trigonal Sr₂Pd₁₂Sb₇ (P3̄, no. 147) by r2SCAN → free-carrier plasma frequency 3.17 eV, root mean square (RMS) electron velocity on the Fermi surface 3.98 ×10⁵ m/s, ρ0λ product 20.6 ×10⁻¹⁶ Ω m², ωp,min 2.65 eV, largest principal value of ωp 4.03 eV, ρλ product along the best axis 13.5 ×10⁻¹⁶ Ω m²
triclinic C₁₀H₁₂Br₂CuN₄O₂ (P1̄, no. 2), P = 4 GPa by BEEF-vdW → maximum local spin moment 0.463 μB
Co5Al (Cmmm) by r2SCAN → μ_Al -0.08 μB
orthorhombic TaNiB₂ (Pnma, no. 62), Au at infinite dilution by r2SCAN (remark: it replaces Ni; with a chemical potential of -0.46 eV for the replaced atom) → enthalpy of solution from the pure element 2.56 eV
Ba6AmCl2F12 (P-6) by r2SCAN → magnetization 0.20 T
monoclinic ordered Sr₃Sb₀.₅P₁.₅ (P2₁/m, no. 11), negative charge carriers (e⁻) by r2SCAN with spin–orbit coupling (remark: The undoped crystal's own electrons and holes change the coefficient by 10 μV/K or more up to 10¹⁸ per cm³ at 900 K, and the second set's often at heavier doping and lower temperature too. Those values hang on the gap, and on giving electrons and holes the same relaxation time. r2SCAN usually makes a gap too narrow. HSE06 gives these bands a gap of 1.28 eV) → (S²σ/τ)_max at T = 300 K 11 ×10¹⁰ W/(m K² s), (S²σ/τ)_max at T = 600 K 19 ×10¹⁰ W/(m K² s), (S²σ/τ)_max at T = 900 K 23 ×10¹⁰ W/(m K² s)
cubic Si (Ia3̄, no. 206) by r2SCAN (remark: without LO-TO splitting) → ω_max(Γ) 454 cm^-1 [experiment: Si (Fd-3m): highest zone-centre phonon = 521 cm⁻¹ (at room temperature, by Raman spectroscopy)]
tetragonal Cu₂S by HSE06 → calculated smallest direct band-gap energy Eg,dir 1.88 eV, calculated Eg^SOC 1.73 eV [experiment: Cu2S (phase not stated): band gap = 1.2 eV (0 K); Cu2S (γ (chalcocite), P21/c): smallest direct gap = 1.83 eV (film, 300 K, transmission and reflection)]
tetragonal EuOs₂P₂ (I4/mmm, no. 139) by r2SCAN → magnetic moment 1.37 Bohr magnetons per atom
ScTiGa2 (P4/mmm) by r2SCAN → ε1 at 633 nm 1.9, imaginary part of the dielectric function at 633 nm 15
monoclinic LiCuCl₄ (P2₁/c, no. 14) by r2SCAN+rVV10 → size of the Cu NMR quadrupolar coupling CQ 82.8 MHz, highest-frequency Cu NQR line 41.4 MHz
KTb(SeO4)2 (P-3) by r2SCAN → average K Bader charge 0.90 e, average Tb Bader charge 2.34 e, average Se Bader charge 3.03 e, average O Bader charge -1.16 e